| compound | symmetry | system | functional | remark | result | measured |
|---|---|---|---|---|---|---|
| Pd-Pt-Bi compound Pd5Pt6Bi | Immm, #71 | - | DFT-r2SCAN | - | width of the hyperbolic region 0.00 eV; mean interband ε″ (800–2500 nm) 68 | - |
| strontium nickel silicide (Sr2NiSi3) | Fmmm, #69 | - | DFT-r2SCAN | - | position of the reflectivity dip 480 nm; dip reflectivity R_dip 33 % | - |
| CsCuZrS3 | Cmcm | - | revPBE | - | volume 25.4 Å³/atom | - |
| barium palladium platinum arsenide (Ba2PdPt4As3) | P-4m2, #115 | - | DFT-r2SCAN | - | average volume of barium atoms by Bader partitioning 23.3 Å3; average volume of palladium atoms by Bader partitioning 18.2 Å3; average volume of platinum atoms by Bader partitioning 22.3 Å3; average volume of arsenic atoms by Bader partitioning 18.4 Å3 | - |
| calcium gold oxide (CaAuO2) | C2/m, #12 | - | DFT-r2SCAN | - | frequency of the most intense IR-active phonon 512 cm⁻¹; IR intensity of the most intense mode 657 km/mol; total infrared absorption intensity 2365 km/mol; maximum polar-mode LO frequency ω_LO 651 cm⁻¹ | - |
| Ba7Sn(BO3)6 | R-3 | - | DFT-r2SCAN | - | ΔE_hull 0.0 meV atom⁻¹; E_coh 6.22 eV per atom; mass per unit volume 4.99 g/cm^3; energy of formation including the spin-orbit interaction -2.915 eV per atom | - |
| zinc gallium vanadium oxide (Zn2GaV3O8) | R-3, #148 | T = 300 K | r2SCAN+U | - | size of cubic forces relative to harmonic forces in per cent for classical thermal motion 16; percent of heat-carrying phonon scattering due to four-phonon processes 3; percentage of κ_lat carried by phonon coherences 1 | - |
| Sc-Pt-Ga compound ScPtGa | Pnma, #62 | - | DFT-r2SCAN | - | net spin moment 0.00 μB/atom | - |
| ClCrCs2I5In | I4mm, #107 | - | MACE-MPA-0 (machine-learned potential) | not the ground state | ΔE_f -1.12 eV per atom | - |
| In0.3125Ga0.6875As0.5Sb0.5/InxAl1−xAs (x = 0.5625) heterojunction, (001) orientation, at the in-plane lattice constant of GaP0.3125Sb0.6875 | - | - | HSE06 + spin-orbit coupling | - | conduction-band offset (second layer minus the first layer) 0.084 eV; valence-band offset (first layer minus the second layer) 0.739 eV; calculated E_g(first layer) 0.465 eV; calculated E_g(second layer) 1.288 eV | - |
| hafnium titanium indium nitride (HfTiInN) | P-3m1, #164 | - | mBEEF | - | calculated energy gap 0.00 eV | - |
| cadmium tantalum oxide (Cd2Ta2O7) | Fd-3m, #227 | holes | HSE06 + spin-orbit coupling | - | (PF/τ)_max (300 K) 38 ×10¹⁰ W/(m K² s); (PF/τ)_max (600 K) 46 ×10¹⁰ W/(m K² s); (PF/τ)_max (900 K) 47 ×10¹⁰ W/(m K² s) | - |
| silver zinc aluminum fluoride (Ag2ZnAlF7) | Imma, #74 | vacant F site, 4e (0, 0.25, 0.86) | r2SCAN with HSE06 band edges | - | (+1/−1) thermodynamic transition level above the valence band edge 2.69 eV; (+1/−1) thermodynamic transition level below the conduction band edge 1.19 eV | - |
| lanthanum iridium gallium germanide (La2Ir4GaGe3) | P-4m2, #115 | - | DFT-r2SCAN | - | electronic density of states at the Fermi level N(E_F) 0.60 per eV per atom | - |
| half-Heusler ZrNiSn | F-43m | - | DFT-r2SCAN | - | calculated lowest direct bandgap 1.16 eV; calculated band gap in the presence of spin-orbit coupling 0.61 eV | smallest direct gap 1.0 eV (half-Heusler, single crystal, optical reflectivity with Kramers-Kronig analysis), band gap 0.45 eV (half-Heusler, single crystal, optical reflectivity with Kramers-Kronig analysis) |
| Mn-Co-Al compound MnCo4Al3 | Pmmm, #47 | - | PBEsol+DMFT at 600 K with a fixed double counting | - | smaller of the magnetic-ion shares of the valence and conduction band edge states in DMFT, taken as 0 when no gap exists or a wide band sets it 0.00 %; DMFT lasting moment m averaged over the Mn sites 3.33 μ_B | - |
| In2Ir2NiZnZr3 | Amm2, #38 | - | DFT-r2SCAN | - | average volume of zirconium atoms by Bader partitioning 13.9 Å3; average volume of nickel atoms by Bader partitioning 15.7 Å3; average volume of iridium atoms by Bader partitioning 24.6 Å3; average volume of zinc atoms by Bader partitioning 14.7 Å3; average volume of indium atoms by Bader partitioning 19.6 Å3 | - |
| cubic perovskite BaMoO3 | Pm-3m | - | DFT-r2SCAN | - | net spin moment 0.00 μB/atom | - |
| La4Bi3 | I-43d | (100) surface, ending in 2 La over 2 Bi | r2SCAN+rVV10 | - | electron work function 2.94 eV | - |
| strontium cadmium silicide (SrCdSi) | I-4m2, #119 | - | HSE12s | - | volume 27.0 Å³/atom | - |
| cadmium mercury zinc sulfide (Cd4Hg3ZnS8) | Pm, #6 | neutral vacant S site (site 7 of 8), 32-atom supercell, elemental reference states | DFT-HSE06 | doubtful: it includes the strain energy of another functional's geometry | defect formation energy 2.98 eV | - |
| Ba2CFe2Si2 | C2/m, #12 | - | DFT-r2SCAN | - | volume 21.6 Å³/atom | - |
| Ti-Ir-Al compound Ti2IrAl | F-43m, #216 | - | r2SCAN + spin-orbit coupling | - | spin magnetization 0.39 T | - |
| Sm-Mn-Fe compound Sm2Mn2Fe15 | R-3m, #166 | - | DFT-r2SCAN | - | NN Fe–Fe separation 2.45 Å; NN Mn–Mn separation 2.55 Å; NN Sm–Mn separation 2.99 Å | - |